Calculated properties

ScIrO4 (P21/c) was studied in PBEsol+U, where its highest polar LO phonon frequency equals 707 1/cm. Tl2SiS4 (P-1, #2) was studied in r2SCAN+rVV10, where its mass per unit volume equals 5.17 g cm⁻³, its E_compound − E_competing phases equals 21 meV/atom and its crystal binding energy relative to isolated atoms equals 3.69 eV per atom. TiNiRuPt (Pmmm, #47) was studied in r2SCAN, where its mean atomic volume equals 13.5 Å3/atom. Within r2SCAN, BaIn (Cmcm) is found to have a K0 of 24 GPa. Y3PtAl5 (P-62m) was studied in r2SCAN, where its N(EF) including spin-orbit coupling equals 0.27 per eV per atom and its binding energy per atom relative to free atoms (SOC included) equals 4.73 eV per atom. Within WC, Ba3SiSe2S2O (Cm, #8) (remark: doubtful: it includes the strain energy of another functional's geometry) is found to have an alloy formation enthalpy from the R3m parent compounds Ba3SiS4O and Ba3SiSe4O of -4.447 meV/atom. the (10-2) Na2Zn2S3 surface (P21/c, #14) was studied in r2SCAN, where its E_surf equals 0.32 J m⁻². Within HSE06 with spin–orbit coupling, holes in the valence band of ZrOF2 (Pca21, #29) is found to have a (PF/τ)_max (300 K) of 9.5 ×10¹⁰ W/(m K² s), a (PF/τ)_max (600 K) of 27 ×10¹⁰ W/(m K² s) and a (PF/τ)_max (900 K) of 39 ×10¹⁰ W/(m K² s). MgMnFeS3 (Cc, #9) was studied in r2SCAN+rVV10, where its mean atomic volume equals 20.9 Å3/atom. Within r2SCAN, the (110) Ba2InNbO6 surface (Fm-3m, #225) (2 O termination above Ba2InNbO2, from the bulk band edges) is found to have a surface ionization potential (IP) of 6.30 eV. Measurements on Bi2S3 (Pnma) find a smallest direct gap of 1.7 eV (electrodeposited film). Within HSE12, the (0001) Bi2S3 surface (R-3c, #167) (film thickness 12.4 Å) is found to have a calculated Eg (direct) of 2.291 eV. FeIr (Pm-3m, #221) was studied in r2SCAN, where its Fe-3d N(EF) per eV per Fe atom equals 0.25 and its Ir-5d N(EF) per eV per Ir atom equals 0.21. CuAlSnS4 (Imma) was studied in r2SCAN (remark: without LO-TO splitting), where its maximum zone-center phonon frequency (no LO-TO splitting) equals 391 1/cm. LaRh2Sn2 (I4/mmm, #139) was studied in r2SCAN, where its real permittivity ε′ at 633 nm equals 3.3 and its imaginary part of the dielectric constant at a wavelength of 633 nm equals 15. Within r2SCAN with the coupling to phonons, Y3Se2S2 (C2/m, #12) is found to have a γ (r2SCAN, with SOC correction if any) of 5.04 mJ/(mol K²). Measurements on SrBi2Nb2O9 (Cmc21) find a band gap of 3.43 eV (powder, UV-visible absorption edge). Within HSE06, SrBi2Nb2O9 (Cmc21, #36) is found to have a calculated bandgap energy of 3.77 eV. Within r2SCAN+U, Ba2YFeO6 (Fm-3m, #225) (temperature: 600 K) is found to have a third-order force as a percentage of the second-order force for classical thermal displacements of 22, a four-phonon percentage of the total scattering rate of heat-carrying phonons of 16 and a percentage of lattice thermal conductivity from wave-like tunnelling of 11. BaNbVO6 (P3, #143) was studied in r2SCAN, where its energy above the ground-state hull equals 58 meV/atom, its crystal binding energy relative to isolated atoms equals 6.29 eV per atom and its mass per unit volume equals 4.69 g cm⁻³. Within r2SCAN, K2Zn(SO4)2·6H2O (P21/c) is found to have an effective electron mass at 3° to the ab-plane normal of 0.52 m_e and a conduction-band effective mass normal to that direction of 0.54 m_e. pyrite-type PbO2 (Pa-3, #205) (temperature: 300 K) was studied in r2SCAN, where its κph equals 4.8 W/(m·K), its isotopically pure lattice thermal conductivity equals 4.8 W/(m·K), its lattice thermal conductivity including grain-boundary scattering (100 nm grains) equals 4.1 W/(m·K), its lattice heat diffusivity equals 1.8 mm²/s, its constant-volume heat capacity equals 2.64 MJ/(m³ K) and its heat-capacity-weighted anharmonic linewidth (% of frequency) equals 2.8. Within r2SCAN+U, ordered Na1.5Li1.5FeF6 (Ia-3d, #230) is found to have an average on-site IFC (Na) of 43 N/m, an average on-site IFC (Li) of 92 N/m, an average on-site IFC (Fe) of 358 N/m and an average on-site IFC (F) of 111 N/m. Within r2SCAN, Hf11Ga10 (I4/mmm, #139) is found to have a reflectance at 450 nm of 47 %, a reflectance at 550 nm of 54 %, a reflectance at 633 nm of 55 % and a reflectance at 650 nm of 55 %. Ga4As3Sb (R3m) was studied in r2SCAN (remark: without LO-TO splitting), where its maximum zone-center phonon frequency (no LO-TO splitting) equals 266 1/cm. Zr2TiAuN (P4/mmm, #123) was studied in r2SCAN, where its C11 equals 324 GPa, its C12 equals 92.3 GPa, its C13 equals 95.3 GPa, its C33 equals 348 GPa, its C44 equals 74.4 GPa and its C66 equals 75.6 GPa.